DFT results

HSE06 predicts that NaNiPaSe3 (Cmcm) has a calculated least direct gap of 1.37 eV, a calculated band gap with spin-orbit coupling of 1.20 eV and a calculated least direct gap with spin-orbit coupling of 1.28 eV.

HSE06 predicts that Sr2Te7O16 (P3) has a calculated least direct gap of 4.54 eV, a calculated band gap with spin-orbit coupling of 4.41 eV, a density of 4.69 g/cm³ and an energy above competing phases of 164 meV/atom.

HSE06 gives AlGaS3 (C2/m, monoclinic) a calculated least direct gap of 2.95 eV and a calculated band gap with spin-orbit coupling of 2.91 eV.

HSE06 predicts that SmTlGeBr6 (P312, trigonal) (remark: 4f levels left out) has a calculated least direct gap of 4.19 eV, a calculated band gap with spin-orbit coupling of 3.71 eV and a calculated least direct gap with spin-orbit coupling of 3.93 eV.

r²SCAN+rVV10 gives C10H8CoN2S2 (C2/c, monoclinic) a calculated least direct gap of 1.62 eV.

HSE06 gives MgB2C2 (Cmce, orthorhombic) a calculated least direct gap of 2.00 eV and a calculated band gap with spin-orbit coupling of 1.89 eV.

r²SCAN gives W3SnRb2O12 (C2, monoclinic) a calculated least direct gap of 3.43 eV and a calculated band gap with spin-orbit coupling of 3.34 eV.

r²SCAN predicts that ZnVO3 (P-1) has a calculated least direct gap of 0.55 eV.

HSE06 gives GaRbAs (C2/m, monoclinic) a calculated least direct gap of 1.19 eV and a calculated band gap with spin-orbit coupling of 0.82 eV.

r²SCAN+rVV10 predicts that CsNa2InBr6 (R3) has a calculated least direct gap of 3.14 eV.

HSE06+D3 gives InS (P-3m1) a calculated least direct gap of 1.48 eV and a density of 4.83 g/cm³. As measured, InS (orthorhombic, Pnnm) has a density of 5.2 g/cm³ (298 K). As measured, InS (β, orthorhombic) has a smallest direct gap of 2.58 eV.

HSE06 predicts that TlAsO3 (P21, monoclinic) has a calculated least direct gap of 4.35 eV.

HSE06 predicts that TiCu4Se4 (I-42m, tetragonal) has a calculated least direct gap of 2.47 eV and a calculated band gap with spin-orbit coupling of 2.04 eV. Experimentally, TiCu4Se4 (cubic, sulvanite-related 2x2x2 superstructure, F-43c) has a smallest direct gap of 1.31 eV (powder, diffuse reflectance) and a band gap of 1.15 eV (film, spectroscopic ellipsometry).

GW (G₀W₀@r²SCAN) predicts that Sr3BaGe2 (Pmc21, orthorhombic) has a calculated least direct gap of 0.64 eV, a quasiparticle weight at valence top of 0.71, a quasiparticle weight at conduction bottom of 0.72, a calculated band gap with spin-orbit coupling of 0.64 eV and a calculated least direct gap with spin-orbit coupling of 0.64 eV.

HSE06 gives Be2SrP2 (I4/mmm, tetragonal) a calculated least direct gap of 1.49 eV and a calculated band gap with spin-orbit coupling of 1.29 eV.

HSE06 gives HfPuBa2N4 (P4mm, tetragonal) a calculated least direct gap of 1.57 eV.